Calculated properties

[rVV10] Pd2Ga (Pnma): lattice constant a = 5.657 Å, lattice constant b = 4.125 Å, lattice constant c = 7.940 Å [measured: a = 5.493, b = 4.064, c = 7.814 Å (diffraction, on the paper's own axes)]
[r2SCAN meta-GGA] Sc2NiRh5B2 (P4/mbm): net magnetic moment = 0.17 μB per atom
[DD-PBE0] KTlO (C2/m), -3.6% uniaxial strain along [010]: theoretical band gap = 2.11 eV
[r2SCAN meta-GGA] YAlTiO5 (Pbam): elastic constant (C11) = 234 GPa, elastic constant (C12) = 132 GPa, elastic constant (C13) = 131 GPa, elastic constant (C22) = 366 GPa, elastic constant (C23) = 127 GPa, elastic constant (C33) = 351 GPa
[r2SCAN meta-GGA] MgPd6As4 (P-6m2): plasma frequency = 3.34 eV, rms Fermi velocity = 4.12 ×10⁵ m/s, resistivity times mean free path = 20.2 ×10⁻¹⁶ Ω m², lowest plasma frequency = 2.82 eV, highest plasma frequency = 4.20 eV, resistivity times mean free path along best axis = 14.2 ×10⁻¹⁶ Ω m²
[WC] WV2TaC4 (Pmm2): theoretical band gap = 0.00 eV
[r²SCAN+rVV10] ordered RbSnSb0.5As0.5 (P3m1): quadrupole coupling size (As) = 86.1 MHz, highest NQR line (As) = 43.1 MHz
[r²SCAN+rVV10] F-43m ZnS(110) on top of R-3c LaAlO3(10-14): work of separation = 1.37 J/m², shortest distance across = 1.99 Å, interface dipole = 1.26 eV